Experiment gives AgGa0.5In0.5Se2 (alloy, I-42d) a band gap of 1.4 eV (optical transmission edge). Calculations on Ag2InGaSe4 [I-42m] with DFT (r2SCAN) yield a calculated band-gap energy of 0.26 eV. With DFT (r2SCAN), we obtain for hexagonal Nb3Se4 [P63/m] (at 300 K) a 100 × F_cubic/F_harmonic at classical thermal displacements of 15, a Γ_4ph as a percentage of Γ_total for heat-carrying phonons of 2 and a percentage contribution of tunneling to thermal conductivity of 2. With r2SCANh, we obtain for SrZrSeS2 [Pnma] a volume of 24.8 Å³/atom. With hybrid DFT (HSE06), we obtain for cubic Ca6HNPb2 [Fm-3m] a calculated smallest direct gap of 1.04 eV, a calculated Eg (with SOC) of 0.77 eV and a calculated minimum direct band gap with spin-orbit coupling of 0.77 eV.